Simulation summary

At the vdW-DF2 level, CIN [R3m] (under 4 GPa pressure) (remark: without LO-TO splitting) shows a maximum zone-center phonon frequency (no LO-TO splitting) of 2178 1/cm. In experiments on CIN (R3m) at ambient pressure, the highest zone-centre phonon is 2172 cm⁻¹ (78 K, Raman).
At the MACE-MPA-0 (machine-learned potential) level, NiAu4Ag [P4/mmm] (+4.5% [100]/[001] shear strain) (remark: without LO-TO splitting) shows a maximum zone-center phonon frequency (no LO-TO splitting) of 182 1/cm.
At the PBEsol level, SrCuH3 [Cmc2_1] (under 5 GPa pressure) (remark: without LO-TO splitting) shows a maximum zone-center phonon frequency (no LO-TO splitting) of 1614 1/cm.
At the PET-OMat-S (machine-learned potential) level, HgSnSe [P4/nmm] (remark: doubtful: it relaxed to a cell whose proportions differ from the given one's by over 8%; without LO-TO splitting) shows a maximum zone-center phonon frequency (no LO-TO splitting) of 158 1/cm.